Computed values

r2SCAN+rVV10 predicts that RbLiCaI4 [P21/m] has a magnitude of the Li quadrupole coupling constant of 0.022 MHz, a highest zero-field quadrupole resonance frequency of the Li nuclei of 0.012 MHz, an EFG V_zz (Ca) of -1.85 ×10²¹ V/m², a Ca quadrupolar asymmetry parameter η_Q of 0.87, a magnitude of the Ca quadrupole coupling constant of 1.82 MHz and a highest zero-field quadrupole resonance frequency of the Ca nuclei of 0.359 MHz.
r2SCAN+U predicts that BaSr4Mo5O15 [P4/mmm] has a N(E_F) of 0.12 per eV per atom.
HSE gives a Bi atom occupying a S lattice site in 2H-molybdenum disulfide a free-to-bound emission linewidth at 300 K (electron capture in charge state 0) of 0.17 eV.
r2SCAN+rVV10 predicts that a-Si-B-O-N (cation ratio Si:B = 94:6, N/(N+O) = 0.82) (remark: a learned potential made the glass) has a phonon heat capacity C_v(500 K) in the harmonic approximation of 0.969 J/g·K and a phonon heat capacity C_v(600 K) in the harmonic approximation of 1.04 J/g·K.
r²SCAN gives LaPt2Cu [R-3m] a La 5d contribution to N(E_F) in states per eV per La atom of 0.55, a La 4f contribution to N(E_F) in states per eV per La atom of 0.068, a Pt 5d contribution to N(E_F) in states per eV per Pt atom of 0.19 and a Cu 3d contribution to N(E_F) in states per eV per Cu atom of 0.12.
r2SCAN+U+rVV10 predicts that Fr2MnCl6 [Fm-3m] has an electron effective mass m* of 2.00 mₑ.
PBEsol+DMFT predicts that Zr2VCr2N5 [R3m] (in the unit cell of Ti2VCr2N5) has a largest long-lived d-shell local moment in the paramagnetic state of 1.767 Bohr magnetons and a max. d-shell μ_inst of 2.361 Bohr magnetons.
r²SCAN gives La3CdAlS7 [P63] an rms atomic displacement of lanthanum per Cartesian direction at 298 K of 0.095 angstrom, an rms atomic displacement of cadmium per Cartesian direction at 298 K of 0.102 angstrom, an rms atomic displacement of aluminum per Cartesian direction at 298 K of 0.092 angstrom and an rms atomic displacement of sulfur per Cartesian direction at 298 K of 0.097 angstrom.
r²SCAN predicts that Ba2LuO3Br [P4/nmm] has a magnitude of the Br quadrupole coupling constant of 26.4 MHz and a highest zero-field quadrupole resonance frequency of the Br nuclei of 13.2 MHz.
r²SCAN predicts that CaZrSb [P4/nmm] has a ρ_ph(300 K) along the best-conducting direction (r2SCAN) of 18.65 μΩ·cm.
r2SCAN+U predicts that Li5Cr2V3O10 [P-1] has an EFG V_zz (Cr) of -0.86 ×10²¹ V/m², a Cr quadrupolar asymmetry parameter η_Q of 0.08, a magnitude of the Cr quadrupole coupling constant of 3.12 MHz and a highest zero-field quadrupole resonance frequency of the Cr nuclei of 1.56 MHz.
r2SCAN+rVV10 gives the (10-17) surface plane of TaSe7F48 [R-3] a surface energy γ of 0.07 J m-2.
a dielectric-dependent hybrid + spin-orbit coupling gives β-Al0.25In0.5Ga1.25O3/β-Ga1.25Al0.75O3, coherently strained to (010)-oriented β-Ga2O3 (remark: this method failed a lab check: barrier for holes) a valence band step from the second layer to the first layer of 0.100 eV.
HSE06 + spin-orbit coupling gives Ag6CrSiO8 [I41/amd] an undoped Seebeck coefficient α at 600 K (scattering rate ∝ DOS) of -532 μV/K and an undoped Seebeck coefficient α at 900 K (scattering rate ∝ DOS) of -390 μV/K.
HSE gives Hg2PbSSe2 [P3m1] a calculated band gap E_g of 0.68 eV.
r2SCAN + spin-orbit coupling gives BiAsS3 [Pnma] a valence-band spin-splitting energy of 0.00 meV, a valence-band spin-splitting strength α_v of 0.00 eV Å, a spin-orbit-induced spin splitting in the conduction band of 0.00 meV and a spin-splitting strength α in the conduction band of 0.00 eV Å.
GGA-PBEsol predicts that RbYS2 [R-3m] (at 0.5 GPa) has a lattice parameter along the a axis of 4.005 angstrom, a c lattice constant of 22.59 angstrom, a ρ of 3.786 g/cm3, a mean nearest-neighbor separation of 2.868 angstrom, a smallest first-neighbour distance of sulfur of 2.737 angstrom and a maximum first-shell S–neighbour separation r_max of 2.737 angstrom. In the lab, RbYS2 (R-3m) at ambient pressure shows a = 4.044, c = 22.827 Å (302 K, diffraction).
MACE-MPA-0+D3(BJ) (machine-learned potential) predicts that In3GaSe3S [Cm] has a cell volume per atom of 28.1 Å^3/atom.
r²SCAN predicts that Ir-doped Ni at 600 K has a Gibbs energy of GB segregation of -0.203 eV, a solute segregation energy at the strongest trapping site of -0.434 eV and a solute relaxation volume of 4.86 Å³.
r2SCAN+U predicts that NiB4O7 [Cmcm] has a critical temperature for antiferromagnetic order of 1.1 K, a mean-field estimate of the ordering temperature of 8.5 K and a Curie–Weiss θ of -9.3 K.
r2SCAN + spin-orbit coupling predicts that mobile electrons in Mg2(PO4)Cl [Pna21] has a Seebeck coefficient S at T = 300 K and doping concentration 1e+18 cm⁻³ of -385 μV/K, a Seebeck coefficient S at T = 300 K and doping concentration 1e+19 cm⁻³ of -196 μV/K and a Seebeck coefficient S at T = 300 K and doping concentration 1e+20 cm⁻³ of -60 μV/K.
r2SCAN+rVV10 predicts that C7H7N3O2 [Pc] has a distance to the convex hull of 419 meV per atom, a cohesive energy (E_coh) of 4.79 eV/atom and a ρ of 1.59 g/cm3.
EAM (force field) predicts that A15 Ta3Au [Pm-3n] (+1.2% uniaxial deformation along [110]) has a cell volume per atom of 19.0 Å^3/atom. As measured, unstrained Ta3Au (Pm-3n) has a volume of 17.78 Å³/atom (diffraction).
SCAN gives Hf substituting for W in ZrNbW4 [F-43m] (1 in 16) a density of states within about 0.4 eV of the Fermi energy of 0.483 states/eV per atom.
r2SCAN+rVV10 predicts that Heusler Ni2ZrGa has a modulus of rigidity of 29 GPa and an E-modulus of 83 GPa.
r2SCAN+D3(BJ) predicts that ordered HfS1.5Se0.5 [Cm] has a directionally averaged hole effective mass (harmonic mean) of 0.744 mₑ.
r²SCAN predicts that KZnBe3F9 [P-6c2] (remark: without LO-TO splitting) has a maximum zone-center phonon frequency (no LO-TO splitting) of 993 1/cm.
r2SCAN+rVV10 predicts that Y4GeBi2 [I-42d] has an intraband plasma frequency of 1.61 eV, a v_F,rms of 2.89 ×10⁵ m/s, a bulk resistivity × electron mean free path of 58.1 ×10⁻¹⁶ Ω m², a min. plasma freq. of 1.56 eV, a plasma frequency along the direction where it is highest of 1.63 eV and a ρλ product along the best axis of 54.7 ×10⁻¹⁶ Ω m².
DFT-LDA gives Al4PAs2Sb [R3m] a calculated minimum direct energy gap of 0.696 eV.
r2SCAN+rVV10 shifted to the HSE06 gap gives C6H8MnO4S2 [P21212] a refractive index in the long-wavelength limit of 1.74, an ion-clamped dielectric constant of 3.02, a refractive index n (λ = 589 nm) of 1.76, a Δn (long-wavelength limit) of 0.110, a birefringence value (Δn) at λ = 589 nm of 0.116 and an Abbe number (ν_d) of 49.
PET-OMat-S (machine-learned potential) gives InGa5P4As2 [P3m1] an E_form of -0.33 eV/atom.
HSE06 + spin-orbit coupling gives mobile electrons in Cu2CdSnTe3Se [Cm] a Seebeck coefficient S at T = 300 K and doping concentration 1e+18 cm⁻³ of -321 μV/K, a Seebeck coefficient S at T = 300 K and doping concentration 1e+19 cm⁻³ of -142 μV/K and a Seebeck coefficient S at T = 300 K and doping concentration 1e+20 cm⁻³ of -46 μV/K.